- tetragonal MgBe(SO4)2 [No. 81]: GW (G₀W₀@r2SCAN) theoretical band gap 10.0 eV
- half-Heusler TiCoSb [F-43m], +2.4% biaxial strain in the (001) plane, other dimensions held: GW (G₀W₀@PBE) theoretical band gap 1.3 eV
- trigonal GaBPSb [No. 156], +1% (0001) biaxial strain: PBEsol+D3(BJ) hole mass (harmonic mean over directions) 0.234 m_e
- orthorhombic CsICl2 [No. 60]: r2SCAN+rVV10 density 3.63 g/cm³, cohesive energy 2.58 eV/atom [experiment: CsICl2 (R-3m): density = 3.86 g/cm³]
- Li2PtGa [F-43m]: PET-OMAD-S (machine-learned potential) volume 13 Å³ per atom [experiment: volume = 13.97 Å³/atom (diffraction)]
- Ga2SeS2 [Imm2], gap: HSE06, wavelength: 589, thickness: 500: r2SCAN+rVV10 with independent particles and HSE06's gap, where absorption reaches 1 per μm (remark: by direct transitions alone, 0.54 eV above the indirect gap) photon energy at which absorption reaches 1 per μm 2.23 eV
- rhombohedral ordered In0.5Ga0.5N [No. 160]: DFT-LDA volume 13 Å³ per atom
- orthorhombic LuBO3 [No. 63]: DFT (r2SCAN) (remark: without LO-TO splitting) top optical phonon 1357 cm⁻¹